LiCoPaO4 in Imma / r2SCAN+U / sizes of spin moments (with spin-orbit coupling, Co) 2.60 μB
Cs₂Sn₂Ge₂O₇ in P3̄m1, trigonal / r2SCAN shifted to the HSE06 gap / onset of direct absorption at 1 per μm 4.12 eV / calculated onset above band gap 0.43 eV / onset of direct absorption at 10 per μm 4.17 eV / direct absorption at 589 nm 0.00 per μm / efficiency of an ideal solar cell 0.5 μm thick by direct absorption 0.0 %
Nb₃S₄ in R3̄, rhombohedral / r2SCAN+rVV10 / density 4.55 g/cm³ / energy above competing phases 240 meV/atom / cohesive energy 5.73 eV/atom / states at Fermi level 0.56 per eV per atom
PbFCl-type praseodymium oxide chloride in P4/nmm, tetragonal, at a temperature of 300 K / r2SCAN / lattice thermal conductivity 5.9 W/(m K) / isotopically pure lattice thermal conductivity 5.9 W/(m K) / lattice thermal conductivity in 100 nm grains 4.6 W/(m K) / lattice thermal diffusivity 3.1 mm²/s / isochoric heat capacity 1.90 MJ/(m³ K) / heat capacity weighted anharmonic linewidth percent of frequency 2.0
La2Pt4In3Ge in P-4m2 / r2SCAN / colour CIELAB (L*) 77 / colour CIELAB (a*) 1 / colour CIELAB (b*) 10 / colour CIELAB (C*) 10
Hg₃CdS₄ in Pmn2₁, orthorhombic, Cd vacancy (VCd) / r2SCAN+rVV10 with HSE06 band edges / transition level above valence band (+4/+2) 0.28 eV / transition level below conduction band (+4/+2) 0.61 eV / transition level above valence band (+2/0) 0.52 eV / transition level below conduction band (+2/0) 0.37 eV / transition level above valence band (0/-2) 0.65 eV / transition level below conduction band (0/-2) 0.24 eV
cubic ZrO₂ (111) on rhombohedral KPrTe₂ (0001) / r2SCAN+rVV10 with HSE06 band edges (remark: 4f levels left out) / valence offset (film less substrate) -4.80 eV / conduction offset (film less substrate) -1.40 eV
LaCr₂C₂ in I4/mmm, tetragonal / r2SCAN / calculated band gap 0.00 eV
InAsO₃ in R3m, rhombohedral / r2SCAN / electron effective mass 0.48 electron masses
Ba₂Ru₃O₉ in I23, cubic / r2SCAN / field gradient Vzz (Ba) 23.7 ×10²¹ V/m² / field gradient's asymmetry (Ba) 0.00 / quadrupole coupling size (Ba) 135 MHz / highest NQR line (Ba) 67.5 MHz / field gradient Vzz (Ru) 3.80 ×10²¹ V/m² / field gradient's asymmetry (Ru) 0.48
AgCrSnS₃ in Cmcm, orthorhombic / r2SCAN / distance to the next valence band of its spin 0.62 eV
indium monobromide in Fm3̄m, cubic / PBEsol / volume 34.1 Å³ per atom; vs experiment: InBr (Cmcm): volume = 32.67 Å³/atom (diffraction)